Calculated properties

r2SCAN+rVV10 run on niobium diselenide [P63/mmc, no. 194], Ca at the Nb position (Ca_Nb) (site 2 of 2), 1 in every 12 substituted finished: lattice constant a = 3.535 Å, lattice constant c = 25.02 Å, average distance from the dopant site to its 6 nearest neighbors = 2.830 Å, volumetric strain based on volume per atom = 2.908 %
PBE+D3 run on Rb2CuCl4 [Cmce] finished: lattice constant a = 15.640 Å, lattice parameter b = 7.091 Å, lattice constant c = 7.091 Å [measured: a = 15.534, b = 7.197, c = 7.187 Å (diffraction, on the paper's own axes)]
DFT-HSE06 run on ordered Ga0.5Al0.5As [Pmc21, no. 26] finished: lattice constant a = 4.007 Å, lattice parameter b = 6.935 Å, lattice constant c = 6.586 Å, D_calc = 4.474 g/cm³, average nearest-neighbour interatomic distance = 2.454 Å
DFT-PBEsol run on InMn4Zr [F-43m, no. 216], Nb at the Zr position (Nb_Zr), 1 in every 4 substituted finished: lattice constant a = 6.849 Å, average distance from the dopant site to its 16 nearest neighbors = 2.849 Å, volumetric strain based on volume per atom = -0.920 %
DFT-r2SCAN run on Rh8Mo [I4/mmm, no. 139], (001) in-plane biaxial strain of -3% finished: lattice constant a = 7.861 Å, lattice constant c = 3.928 Å, D_calc = 12.58 g/cm³, average nearest-neighbour interatomic distance = 2.589 Å, shortest Mo–neighbor distance in the first coordination shell = 2.597 Å, longest Mo–neighbour distance in the first coordination sphere = 2.680 Å
DFT-r2SCAN run on Sn3AlLa12 [P4/mmm, no. 123] finished: lattice constant a = 5.033 Å, lattice constant c = 20.09 Å
DFT-r2SCAN run on KC2N2I [C2/m, no. 12], uniaxial strain ∥ [010]: +2% finished: lattice constant a = 7.325 Å, lattice parameter b = 4.619 Å, lattice constant c = 8.955 Å, D_calc = 2.396 g/cm³, average nearest-neighbour interatomic distance = 1.632 Å, shortest K–neighbor distance in the first coordination shell = 2.842 Å
DFT-HSE06 run on Pb3O4 [Pbam] finished: lattice constant a = 7.148 Å, lattice parameter b = 9.945 Å, lattice constant c = 3.439 Å
DFT-HSE06 run on La4Ni3PtO10 [P-1], -3% biaxial strain in the (001) plane finished: lattice constant a = 5.415 Å, lattice parameter b = 5.445 Å, lattice constant c = 7.861 Å, D_calc = 7.862 g/cm³, average nearest-neighbour interatomic distance = 2.035 Å, shortest Ni–neighbor distance in the first coordination shell = 1.828 Å
HSE06+D3 run on ZrSe2Br2 [C2/m], Nb substituting for Zr, 1 in 10 finished: lattice constant a = 6.766 Å, lattice parameter b = 12.36 Å, lattice constant c = 7.214 Å, average distance from the dopant site to its 8 nearest neighbors = 2.690 Å, volumetric strain based on volume per atom = -0.817 %
DFT-HSE06 run on AlGaIn2P4 [Pm, no. 6] finished: lattice constant a = 6.958 Å, lattice parameter b = 4.019 Å, lattice constant c = 6.977 Å, D_calc = 4.063 g/cm³, average nearest-neighbour interatomic distance = 2.412 Å, β angle of the conventional unit cell = 109.4 deg
DFT-PBEsol run on Ni2UP2 [I4/mmm, no. 139] finished: lattice constant a = 3.709 Å, lattice constant c = 9.852 Å, D_calc = 10.23 g/cm³, average nearest-neighbour interatomic distance = 2.377 Å, smallest interatomic separation = 2.252 Å